r2SCAN meta-GGA run on CsTaB2O6 in C2/m finished: average volume per atom = 14.6 Å3/atom [measured: CsTaB2O6 (Pmn21): volume = 14.41 Å³/atom (diffraction)]
DFT (PBEsol) run on tetragonal ScCo₄P₂ in P4₂/mnm, tetragonal finished: net spin moment = 0.00 μB per atom
r2SCAN meta-GGA run on cubic LiAuZn₂ in Fm3̄m, cubic finished: average volume per atom = 14.5 Å3/atom
r2SCAN meta-GGA run on monoclinic LuGaF₆ in P2₁/c, monoclinic finished: net spin moment = 0.00 μB per atom
r2SCAN meta-GGA run on rhombohedral KLi₅Sn₂ in R3̄m, rhombohedral finished: average volume per atom = 22.9 Å3/atom
r2SCAN+rVV10 run on rhombohedral lanthanum(III) formate in R3m, rhombohedral finished: net spin moment = 0.00 μB per atom
HSE06 hybrid DFT run on α-PbO2-type tin(IV) oxide in Pbcn, orthorhombic finished: calculated minimum direct band gap = 3.22 eV, mass density = 7.07 g/cc, energy relative to competing phases = 19 meV/atom [measured: SnO2 (Pbcn): band gap = 3.74 eV (film, optical transmission); SnO2 (tetragonal, P42/mnm): density = 6.85 g/cm³ (298 K)]
DFT (PBEsol) run on delta-TiCu finished: formation energy from the elements = -0.05 eV per atom [measured: TiCu (P4/nmm): formation enthalpy = -19.2 kJ/mol (powder, high-temperature calorimetry)]
r2SCAN meta-GGA run on B2AsP in P-4m2 finished: mass density = 4.19 g/cc, energy relative to competing phases = 31 meV/atom, cohesive energy = 4.94 eV per atom
r2SCAN meta-GGA run on monoclinic Na₂ZnGeO₄ in Pc, monoclinic finished: maximum electromechanical coupling coefficient k_t² = 12.3 %, d_33,max = 16.9 pC/N, highest longitudinal piezoelectric stress constant = 0.95 C m⁻², maximum e31,f = 1.12 C m⁻², g_33,max = 205.7 mV m/N, highest thin-film figure of merit for energy harvesting (e31,f²/ε) = 18.9 GPa
r2SCAN meta-GGA run on tetragonal LiLuO₂ in P4̄2₁m, tetragonal finished: formation energy from the elements = -3.15 eV per atom
HSE06 hybrid DFT run on orthorhombic SrCu₂GeSe₄ in Ama2, orthorhombic finished: calculated minimum direct band gap = 1.86 eV
HSE06 hybrid DFT run on monoclinic antimony orthophosphate in P2₁/m, monoclinic finished: calculated bandgap = 5.56 eV
DFT (PBEsol) run on tetragonal KNaTe in P4/nmm, tetragonal finished: lowest Γ-point phonon frequency excluding acoustic modes (imaginary reported as negative) = 58.97 cm-1, one-third of the trace of the high-frequency dielectric tensor = 4.375, average lattice thermal conductivity at room temperature = 1.405 W m-1 K-1, in-plane (⊥ c) lattice thermal conductivity at room temperature = 1.544 W m-1 K-1, c-axis lattice thermal conductivity at room temperature = 1.128 W m-1 K-1, isotropic average of the lattice thermal conductivity tensor at room temperature in the absence of isotopic disorder = 1.414 W m-1 K-1
DFT (PBEsol) run on monoclinic Ba₂PbGeF₁₂ in C2/m, monoclinic, [010] axis strained uniaxially by -3% finished: hole effective mass (harmonic mean over directions) = 3.323 m_e, strain-induced change in total energy = 2.800 meV/atom, longitudinal stress in uniaxial tension (+) or compression (−) = -1.774 GPa
DFT (PBE) run on ZrHfN2 in P-6m2 finished: lowest Γ-point phonon frequency excluding acoustic modes (imaginary reported as negative) = 146.2 cm-1
r2SCAN meta-GGA run on tetragonal SrCa₂(O₂)₃ in I4/mmm, tetragonal finished: optical permittivity ε_opt = 3.18, lowest optical phonon frequency = -201 cm-1, highest optical phonon frequency for q → 0 including the nonanalytic term = 946 cm-1
r2SCAN meta-GGA run on tetragonal SrAu₄Ga₄ in P4/nbm, tetragonal finished: net spin moment = 0.00 μB per atom
r2SCAN+rVV10 run on cubic thallium hexachlorohafnate in Fm3̄m, cubic finished: hole effective mass in the heaviest direction = 1.52 m_e, energy separation between the highest and second-highest valence bands at the VBM k-point = 0.02 eV, minimum energy separation to the next conduction band for states near the CBM = 0.00 eV, minimum splitting between the top two valence bands near the VBM = 0.00 eV, larger of the average electron and hole effective masses = 2.13 m_e, heavier-to-lighter carrier mean effective mass ratio = 1.40
r2SCAN meta-GGA run on NbBe2H9 in P1 finished: net spin moment = 0.00 μB per atom
DFT (PBEsol) run on MgZnTe2 in P-4m2, +0.5% biaxial strain in the (001) plane finished: lattice parameter along the a axis = 4.424 Å, unit-cell edge length c = 6.281 Å, mass density = 4.658 g/cc, nearest-neighbor distance averaged over all atoms = 2.684 Å, minimum distance from Te to its nearest neighbors = 2.654 Å, distance from tellurium to the furthest atom in its first coordination sphere = 2.774 Å
DFT (PBEsol) run on orthorhombic Ba₂ZnBi₂ in Ibam, orthorhombic finished: average volume per atom = 36.4 Å3/atom [measured: volume = 36.96 Å³/atom (200 K, diffraction)]
HSE06 hybrid DFT run on hexagonal SrInON in P6₃mc, hexagonal finished: calculated bandgap = 1.84 eV
DFT (PBEsol) run on B2 MgY in Pm3̄m, cubic finished: electronic density of states near the Fermi level (within about 0.2 eV) = 1.262 states/eV per atom, Fermi-surface average of v_F = 3.015 10⁵ m/s, directionally averaged bare plasma frequency = 3.789 eV, ⟨ρλ⟩ (orientational average) = 11.26 10⁻¹⁶ Ω m²
r2SCAN+rVV10 run on trigonal Sn₂(BO₃)Br in P321, trigonal finished: formation energy from the elements = -1.72 eV per atom
r2SCAN meta-GGA run on monoclinic Li₅YS₄ in P2₁/m, monoclinic finished: mass density = 2.30 g/cc, energy relative to competing phases = 27 meV/atom, cohesive energy = 4.11 eV per atom
r2SCAN meta-GGA run on tetragonal dizirconium silicide in I4/mcm, tetragonal finished: electron-phonon resistivity at 300 K = 20.5 μΩ cm [measured: resistivity = 49.4 μΩ cm (tetragonal)]
r2SCAN with independent particles and HSE06's gap, where absorption reaches 1 per μm run on trigonal LiCaAlN₂ in P3m1, trigonal (remark: by direct transitions alone, 0.30 eV above the indirect gap) finished: optical absorption edge taken at α = 1 μm⁻¹ = 3.49 eV
r2SCAN meta-GGA run on monoclinic TiVNi₂Si₂ in P2₁/m, monoclinic finished: formation energy from the elements = -0.74 eV per atom
r2SCAN+rVV10 run on Na3Pd8Pb5 in Pm-3m finished: mass density = 10.95 g/cc, cohesive energy = 3.64 eV per atom, DOS at the Fermi level = 0.42 per eV per atom
DFT (PBE) run on trigonal ZrWC in P3m1, trigonal finished: electronic density of states near the Fermi level (within about 0.2 eV) = 0.521 states/eV per atom, Fermi-surface average of v_F = 2.065 10⁵ m/s
DFT-LDA run on tetragonal Cd₂BeSe₃ in I4̄m2, tetragonal finished: formation energy from the elements = -0.57 eV per atom